Simulation summary

- Ti2VSi2 in P4/mbm, +0.5% uniaxial strain along [110]: r2SCAN density of states within about 0.2 eV of the Fermi level 0.496 states/eV per atom, energy relative to the unstrained cell 0.343 meV/atom, uniaxial stress, positive in tension 1.395 GPa
- Ce2O2S in P-3m1, with the lattice vectors of Sm2O2S: mTASK density of states within about 0.2 eV of the Fermi level 0.822 states/eV per atom, spin polarisation near the Fermi level 100 %, largest spin moment on one atom 0.914 μB
- delta-Pd2Al3 in P-3m1, +1% biaxial strain in the (11-20) plane: HSE06 density of states within about 0.2 eV of the Fermi level 0.210 states/eV per atom, energy relative to the unstrained cell 2.610 meV/atom, mean in-plane stress, positive in tension 2.498 GPa
- AlCoGe in P4/nmm, (110) in-plane biaxial strain of +1%: r2SCAN+SOC density of states within about 0.2 eV of the Fermi level 0.330 states/eV per atom, largest spin moment on one atom 0.660 μB, largest orbital moment on one atom, in size 0.025 μB
- RhPdSc2 in P4/mmm: rMS-RPBEl density of states within about 0.2 eV of the Fermi level 0.512 states/eV per atom, mean Fermi velocity 5.610 10⁵ m/s
- GaMn2Ti in Fm-3m, (001) in-plane biaxial strain of +2.4%: PBEsol (remark: doubtful) density of states within about 0.2 eV of the Fermi level 0.552 states/eV per atom, mean Fermi velocity 1.904 10⁵ m/s, spin polarisation near the Fermi level -81.53 %, largest spin moment on one atom 1.797 μB, energy relative to the unstrained cell 11.53 meV/atom, mean in-plane stress, positive in tension 6.188 GPa
- PbSiAs2 in I-42d, with the lattice vectors of CdSiAs2: vdW-DF-cx density of states within about 0.2 eV of the Fermi level 0.230 states/eV per atom
- Ti6O in P-31m, ε_[0001] = +2%, uniaxial: LDA density of states within about 0.2 eV of the Fermi level 0.813 states/eV per atom
- ScTa3Zr2 in P-62m: LDA density of states within about 0.2 eV of the Fermi level 1.345 states/eV per atom
- full-Heusler AlFeCo2, ε_[001] = -2.4%, uniaxial: PBEsol density of states within about 0.2 eV of the Fermi level 0.288 states/eV per atom, mean Fermi velocity 5.835 10⁵ m/s, spin polarisation near the Fermi level 49.45 %, largest spin moment on one atom 2.721 μB, energy relative to the unstrained cell 3.666 meV/atom, uniaxial stress, positive in tension -4.595 GPa [expt.: CoFe0.5Al0.5 (Pm-3m): ordered moment = 2.68 μB (film, 10 nm, for Fe, 300 K, XMCD sum rules)]
- Ni3Fe2Mn in Amm2, (010) facet, thickness t = 5.2 Å: HSE06 density of states within about 0.2 eV of the Fermi level 0.233 states/eV per atom, largest spin moment on one atom 4.194 μB
- LiScTaCoCu2Al3 in Pm, -1.6% biaxial strain in the (001) plane: r2SCAN density of states within about 0.2 eV of the Fermi level 0.642 states/eV per atom, energy relative to the unstrained cell 3.848 meV/atom, mean in-plane stress, positive in tension -2.622 GPa
- Y4PNS2 in P2/m: LDA density of states within about 0.2 eV of the Fermi level 0.293 states/eV per atom
- SnNiEuGe2 in I4mm: rMS-RPBEl density of states within about 0.2 eV of the Fermi level 0.641 states/eV per atom, spin polarisation near the Fermi level 48.32 %, largest spin moment on one atom 6.551 μB
- SnRuLa in C2/m, (001) facet, thickness t = 19.9 Å: r2SCAN+SOC density of states within about 0.2 eV of the Fermi level 0.428 states/eV per atom
- LaCa2Ba in P4/mmm: HSE06 density of states within about 0.2 eV of the Fermi level 0.916 states/eV per atom, mean Fermi velocity 2.434 10⁵ m/s
- Ag3Mn in Pm-3m: revTPSS (remark: not the ground state) density of states within about 0.2 eV of the Fermi level 0.510 states/eV per atom, mean Fermi velocity 6.537 10⁵ m/s, spin polarisation near the Fermi level -42.68 %, largest spin moment on one atom 4.087 μB
- VTiN in P4/nmm, (100) facet, thickness t = 6.0 Å: PBEsol density of states within about 0.2 eV of the Fermi level 0.804 states/eV per atom
- V7Ta in I4/mmm: HSE06 density of states within about 0.2 eV of the Fermi level 1.257 states/eV per atom
- Zr2Ba2N5 in P4/mmm: r2SCAN+rVV10 density of states within about 0.2 eV of the Fermi level 0.625 states/eV per atom
- TaZrMo2P4 in Pmm2: HSE06 density of states within about 0.2 eV of the Fermi level 0.259 states/eV per atom, shear modulus (Hill average) 132.4 GPa, Young's modulus (Hill average) 326.7 GPa, Poisson's ratio (Hill average) 0.234, longitudinal speed of sound in a polycrystal 6.946 km/s, transverse speed of sound in a polycrystal 4.093 km/s
- Al2Ru3Mn in P4/mmm: r2SCAN (remark: not the ground state) density of states within about 0.2 eV of the Fermi level 0.508 states/eV per atom, spin polarisation near the Fermi level 29.82 %, largest spin moment on one atom 3.208 μB
- Mn2Ge3S2Se3 in R3m, under an applied pressure of 0.5 GPa: PBEsol density of states within about 0.2 eV of the Fermi level 0.241 states/eV per atom, spin polarisation near the Fermi level 29.29 %, largest spin moment on one atom 4.263 μB
- BiAu3S4 in I-42m: rev-vdW-DF2 density of states within about 0.2 eV of the Fermi level 0.665 states/eV per atom